First-principles data

| compound | space group | case | theory | remark | result | expt. |
|---|---|---|---|---|---|---|
| BaCa$_{2}$MoO$_{6}$ | R$\bar{3}$ | - | r2SCAN | - | distance to the convex hull 118 meV atom⁻¹; crystal binding energy relative to isolated atoms 5.71 eV/atom; volumetric mass density 4.10 g cm⁻³ | - |
| BaAu$_{4}$Ga$_{2}$Al | R$\bar{3}$m | - | r2SCAN | - | resistivity–mean free path product along the worst axis 59.5 ×10⁻¹⁶ Ω m² | - |
| Zr$_{3}$MnAl$_{3}$Ge$_{2}$ | P$\bar{6}$2m | - | r2SCAN | - | net magnetization 0.00 μB/atom | - |
| CaScNi2Ga | Imm2 | - | r2SCAN | - | formation enthalpy -0.41 eV/atom | - |
| CsPbIBr2 | P4/mbm | - | r2SCAN+rVV10 shifted to the HSE06 gap | - | refractive index perpendicular to the c axis at 589 nm 2.19; refractive index n in the crystallographic c direction at λ = 589 nm 2.72 | - |
| CuGa$_{3}$As$_{2}$Te$_{2}$ | P$\bar{4}$m2 | positive charge carriers (holes) | HSE06 + spin-orbit coupling | - | Seebeck coefficient at 600 K and a carrier concentration of 1e+18 cm⁻³ 516 μV K⁻¹; Seebeck coefficient at 600 K and a carrier concentration of 1e+19 cm⁻³ 328 μV K⁻¹; Seebeck coefficient at 600 K and a carrier concentration of 1e+20 cm⁻³ 177 μV K⁻¹; Seebeck coefficient at 600 K and a carrier concentration of 1e+21 cm⁻³ 84 μV K⁻¹ | - |
| amorphous Nb$_{0.35}$Ta$_{0.24}$Ti$_{0.16}$Te$_{0.25}$O$_{2.295}$ | - | - | r2SCAN+rVV10 | a learned potential made the glass; this method failed its lab check; its conductivities tend to be low | thermal conductivity (Allen-Feldman, 100 K) 0.338 W/(m·K); thermal conductivity (Allen-Feldman, 150 K) 0.461 W/(m·K); thermal conductivity (Allen-Feldman, 200 K) 0.550 W/(m·K); thermal conductivity (Allen-Feldman, 250 K) 0.615 W/(m·K); thermal conductivity (Allen-Feldman, 400 K) 0.725 W/(m·K); thermal conductivity (Allen-Feldman, 500 K) 0.761 W/(m·K) | - |
| Hf$_{4}$RuRh$_{3}$ | I4/mmm | - | r2SCAN | - | L* 70; CIELAB a* 7; b* value 3; chroma (C*$_{ab}$) 8 | - |
| Ca3Y3ScS8 | R-3m | (10-11) surface, ending in half a plane of S over CaY2, 4 S and Ca2YSc | r2SCAN | - | work function Φ 4.31 eV | - |
| magnesium ultraphosphate | P2$_{1}$/c | - | r2SCAN | without LO-TO splitting | highest-frequency Γ mode without LO–TO splitting 1364 cm⁻¹ | - |
| NbS2 | Cm | - | PBEsol+DMFT | - | largest long-lived d-shell local moment in the paramagnetic state 0.257 μB; highest instantaneous on-site magnetic moment of the d electrons 1.690 μB; quasi-particle mass in units of the bare band mass 1.187 | - |
| Ba$_{2}$YInS$_{5}$ | Cmc2$_{1}$ | - | r2SCAN+rVV10 | - | B/G 1.73; longitudinal speed of sound 4.21 km s⁻¹; S-wave velocity V$_{S}$ 2.41 km s⁻¹; average acoustic velocity 2.67 km s⁻¹; Debye temperature 267 K; κ$_{ph}$,min 0.56 W/(m·K) | - |
| AlSiO$_{3}$ | P$\bar{3}$1m | conduction-band electrons | r2SCAN + spin-orbit coupling | - | Seebeck coefficient at 300 K and a carrier concentration of 1e+18 cm⁻³ -775 μV K⁻¹; Seebeck coefficient at 300 K and a carrier concentration of 1e+19 cm⁻³ -577 μV K⁻¹; Seebeck coefficient at 300 K and a carrier concentration of 1e+20 cm⁻³ -380 μV K⁻¹; Seebeck coefficient at 300 K and a carrier concentration of 1e+21 cm⁻³ -194 μV K⁻¹ | - |
| MoFeP$_{2}$ | P6$_{3}$/mmc | - | r2SCAN | - | AFM–PM transition temperature T$_{N}$ 368 K; magnetic transition temperature (MFA) 580 K; spin-wave bandwidth 323 meV | - |
| Tb$_{3}$ONSe$_{2}$ | C2/m | - | r2SCAN | - | hole effective mass at 16 degrees from the crystallographic a direction 0.86 m_0; b-axis hole mass m$_{h}$,b 0.93 m_0; hole mass 16° off the ab-plane normal 3.1 m_0 | - |
| C$_{16}$H$_{8}$F$_{3}$NS$_{3}$ | P$\bar{1}$ | - | r2SCAN+rVV10 | - | Bader volume averaged over C sites 10.0 Å³; Bader volume averaged over H sites 6.5 Å³; Bader volume averaged over N sites 15.2 Å³; Bader volume averaged over S sites 24.9 Å³; Bader volume averaged over F sites 15.2 Å³ | - |
| KCe$_{2}$S$_{4}$ | Pnma | - | r2SCAN+rVV10 | - | average volume per atom 26.7 Å^3/atom | - |
| V/AlAs(001) | - | - | r2SCAN with HSE06 band edges | this method failed a lab check: a barrier's change between two contacts on one III–V crystal; this method failed a lab check: a barrier's change between two nitrides or other such compounds on Si or Ge | E$_{c}$ − E$_{F}$ at the interface 0.955 eV; E$_{F}$ − E$_{v}$ at the interface 1.04 eV | - |
| Ta2Be | I4/mcm | (101) surface | r2SCAN | - | work function Φ 4.04 eV | - |
| CaCuGa$_{2}$Al | I$\bar{4}$m2 | - | r2SCAN | - | electric field gradient V$_{zz}$ at Al -1.00 ×10²¹ V/m²; EFG asymmetry (Al) 0.00; abs(C$_{Q}$) for Al 3.56 MHz; max. NQR freq. (Al) 1.07 MHz | - |
| Fr4PoSe | P4/mmm | - | r2SCAN shifted to the HSE06 gap + spin-orbit coupling | - | computed optical absorption onset relative to E$_{g}$ 0.33 eV; photon energy at which the direct absorption coefficient reaches 10 μm⁻¹ 2.73 eV; coefficient of direct absorption for 589 nm light 2.2 per μm; maximum theoretical PV efficiency for a 0.5-micrometer-thick absorber (direct absorption only) 23.2 % | - |
| TiCoBi | F$\bar{4}$3m | - | r2SCAN | - | optical dielectric constant 20.4; ε$_{ionic}$ 11.6; index of refraction 4.52; birefringence δ 0.000; reflectivity below the band gap 0.406; clamped-ion polarisability 11.1 Å³ per formula unit | - |
| Sr$_{3}$Ag$_{2}$Ga$_{7}$ | R$\bar{3}$m | - | r2SCAN | - | R at λ = 450 nm 61 %; R at λ = 550 nm 67 %; R at λ = 633 nm 67 %; R at λ = 650 nm 67 % | - |
| ZnPtAsO$_{6}$ | P$\bar{3}$1c | - | HSE06 | - | computed bandgap E$_{g}$ for a single spin orientation 4.32 eV | - |
| CuC$_{4}$N$_{2}$H$_{4}$Cl$_{2}$ | C2/m | - | Boltzmann equation in r2SCAN+rVV10 | - | ⟨Γ/ω⟩ (phonon BTE, r2SCAN, 300 K) 6.58 % | - |
| Ni2In-type MnNiGa | - | - | r2SCAN | - | compression modulus 139 GPa | bulk modulus 93.7 GPa (hexagonal, low-pressure, 300 K, synchrotron powder XRD in diamond anvil cell) |
| GaSiPS | P3m1 | - | r2SCAN+rVV10 | - | computed lowest direct bandgap 2.30 eV | - |
| bismuthinite (bismuth trisulfide) | Pnma | - | HSE06 | - | computed bandgap energy 1.98 eV | band gap 1.3 eV (orthorhombic) |
| TaMoTeF$_{15}$ | P$\bar{3}$ | - | r2SCAN+rVV10 | - | shear elastic modulus 5 GPa; Young modulus 12 GPa | - |
| Ti4GeSi3 | P21/m | - | r2SCAN | - | zero-point lattice expansion ΔV/V 0.58 % of volume; V(300 K) 15.19 Å^3/atom; mass density at 300 K 4.76 g cm⁻³; static bulk modulus 148 GPa; K(T = 0 K) 146 GPa; K(T = 300 K) 143 GPa | - |
| Y$_{2}$Pt$_{4}$Al$_{5}$ | Fmmm | - | r2SCAN | - | compression modulus 136 GPa | - |
| Ti4VN5 | P63/mmc | - | r2SCAN | - | maximum magnetic moment on an individual atom 0.80 μB; volume magnetization μ$_{0M}$ 0.00 T; magnitude of the spin polarization at the Fermi level 0.00 %; min(E$_{non}$-FM) − E$_{FM}$ -18 meV per magnetic atom | - |